DFT results

Compound & Symmetry & Case & Method & Result & measured \\
\hline
BaSmCu$_2$O$_5$ & P4/mmm & - & PBEsol, quasi-harmonic to first order, at constant pressure, with the electrons' part, if any & isobaric heat capacity C$_p$ at 300 K (PBEsol) 199.8 J/(mol K) & - \\
rock-salt calcium oxide (CaO) & - & - & GGA-PBE & isotropically averaged linear thermal expansion coefficient (TEC) at 300 K 13.05 10⁻⁶/K; Gruneisen gamma at 300 K 1.651; heat capacity at constant pressure (300 K) 43.48 J/(mol K); entropy at 298.15 K 41.98 J/(mol K) & linear thermal expansion coefficient 13 10⁻⁶/K (mean value up to 1200 C), Grüneisen parameter 1.27, heat capacity 42.8 J/(mol K) (lime, 298 K), standard entropy 38.1 J/(mol K) (lime, 298.15 K) \\
beta-cesium chloride (CsCl) & - & - & GGA-PBEsol & isotropically averaged linear thermal expansion coefficient (TEC) at 300 K 36.71 10⁻⁶/K; Gruneisen gamma at 300 K 1.634; heat capacity at constant pressure (300 K) 51.88 J/(mol K); entropy at 298.15 K 104.86 J/(mol K) & CsCl (CsCl type, Pm-3m): Grüneisen parameter 2.06 (270 K, thermal expansion); CsCl (Pm-3m): heat capacity 52.5 J/(mol K) (298.15 K), standard entropy 101 J/(mol K) (298.15 K, evaluated compilation); CsCl (cubic, Pm-3m): linear thermal expansion coefficient 45 10⁻⁶/K \\
hcp technetium (Tc) & P6$_3$/mmc & - & GGA-PBEsol & lowest zone-centre optic mode frequency (negative when imaginary) 51.61 cm^-1; isotropically averaged linear thermal expansion coefficient (TEC) at 300 K 7.030 10⁻⁶/K; CTE perpendicular to c at 300 K 7.377 10⁻⁶/K; linear expansion coefficient α$_{∥c}$ at 300 K 6.336 10⁻⁶/K; Gruneisen gamma at 300 K 2.415; heat capacity at constant pressure (300 K) 24.65 J/(mol K) & linear thermal expansion coefficient 8.175 10⁻⁶/K (293 K, selected value quoted from Arblaster), linear thermal expansion coefficient 8.06 10⁻⁶/K (hcp), linear thermal expansion coefficient 7.06 10⁻⁶/K (hcp, along c), heat capacity 24.252 J/(mol K) (298 K) \\
BeGaReO$_6$ & P2$_1$ & - & a learned potential, harmonic, at constant volume, on a structure that the potential relaxed and DFT didn't & MLIP harmonic C$_V$(298 K) 152.1 J/(mol K) & - \\
Na$_2$HgO$_2$ & I4/mmm & - & PET-OMAD-S (machine-learned potential) & lowest zone-centre optic mode frequency (negative when imaginary) 112.6 cm^-1; isotropically averaged linear thermal expansion coefficient (TEC) at 300 K 25.06 10⁻⁶/K; CTE perpendicular to c at 300 K 27.18 10⁻⁶/K; linear expansion coefficient α$_{∥c}$ at 300 K 20.81 10⁻⁶/K; Gruneisen gamma at 300 K 1.338; heat capacity at constant pressure (300 K) 112.55 J/(mol K) & - \\
MgMoZn$_8$ & P$\bar{3}$m1 & - & a learned potential, quasi-harmonic to first order, at constant pressure, on a structure that the potential relaxed and DFT didn't & constant-pressure heat capacity at 300 K from a machine-learning potential 246 J/(mol K) & - \\
Ir$_4$Zn$_3$Ge & Im$\bar{3}$m & - & r2SCAN, quasi-harmonic to first order, at constant pressure, with the electrons' part, if any & constant-pressure heat capacity C$_p$ at 300 K computed with the r2SCAN functional 195.2 J/(mol K) & - \\
Li$_3$Ta$_3$Se$_4$S$_2$ & R3m & - & PBEsol, harmonic & top-to-bottom frequency ratio of the lowest-lying gap in the PBEsol phonon spectrum (1 when there is no gap) 1.21; PBEsol zero-point energy 40.6 meV/atom; phonon entropy at 298 K calculated with the PBEsol functional 329 J/(mol K); PBEsol harmonic phonon heat capacity C$_V$ at 298 K 270 J/(mol K) & - \\
rock-salt rubidium bromide (RbBr) & - & - & PET-OMAD-S (machine-learned potential) & isotropically averaged linear thermal expansion coefficient (TEC) at 300 K 43.60 10⁻⁶/K; Gruneisen gamma at 300 K 1.673; heat capacity at constant pressure (300 K) 52.66 J/(mol K); entropy at 298.15 K 108.84 J/(mol K) & linear thermal expansion coefficient 38 10⁻⁶/K (NaCl type), Grüneisen parameter 1.42 (NaCl structure, from thermal data), heat capacity 52.8 J/(mol K) (298.15 K, evaluated compilation), standard entropy 110 J/(mol K) (298.15 K, evaluated compilation) \\
half-Heusler MgCuBi & - & - & GGA-PBEsol & lowest zone-centre optic mode frequency (negative when imaginary) 142.9 cm^-1; isotropically averaged linear thermal expansion coefficient (TEC) at 300 K 16.96 10⁻⁶/K; Gruneisen gamma at 300 K 1.743; heat capacity at constant pressure (300 K) 74.13 J/(mol K); entropy at 298.15 K 116.40 J/(mol K) & - \\
YNi$_2$Si$_2$ & I4/mmm & - & PET-OMAD-S (machine-learned potential) & lowest zone-centre optic mode frequency (negative when imaginary) 129.0 cm^-1; isotropically averaged linear thermal expansion coefficient (TEC) at 300 K 9.481 10⁻⁶/K; Gruneisen gamma at 300 K 1.542; heat capacity at constant pressure (300 K) 112.65 J/(mol K); entropy at 298.15 K 134.30 J/(mol K) & - \\
La2Os2I & P63/mmc & element: Os & PBEsol, harmonic, at constant volume & PBEsol harmonic phonon heat capacity C$_V$ at 298 K 123.0 J/(mol K) & - \\
LuRhSn & P$\bar{6}$2m & element: Sn & PBEsol, harmonic & top-to-bottom frequency ratio of the lowest-lying gap in the PBEsol phonon spectrum (1 when there is no gap) 1; PBEsol zero-point energy 22.3 meV/atom; phonon entropy at 298 K calculated with the PBEsol functional 122.7 J/(mol K); normalized first moment of the Sn partial phonon DOS (PBEsol) 136 cm^-1; PBEsol average force constant of tin 143 N/m & - \\
Nb$_4$Fe$_4$SbAs$_3$ & P$\bar{4}$3m & - & GGA-PBEsol & isotropically averaged linear thermal expansion coefficient (TEC) at 300 K 6.515 10⁻⁶/K; Gruneisen gamma at 300 K 1.620; heat capacity at constant pressure (300 K) 273.2 J/(mol K); entropy at 298.15 K 310.4 J/(mol K); birefringence n$_∥$ − n$_⊥$ relative to the optic axis 0.000 & - \\
Fr2CsTe2 & R-3m & - & r2SCAN+rVV10, harmonic & band-edge frequency ratio f$_{upper}$/f$_{lower}$ of the first phononic bandgap calculated with r2SCAN (1 if no gap exists) 1.81; vibrational zero-point energy at the r²SCAN level 10.0 meV/atom; S$_{vib}$(298 K, r2SCAN) 311.0 J/(mol K) & - \\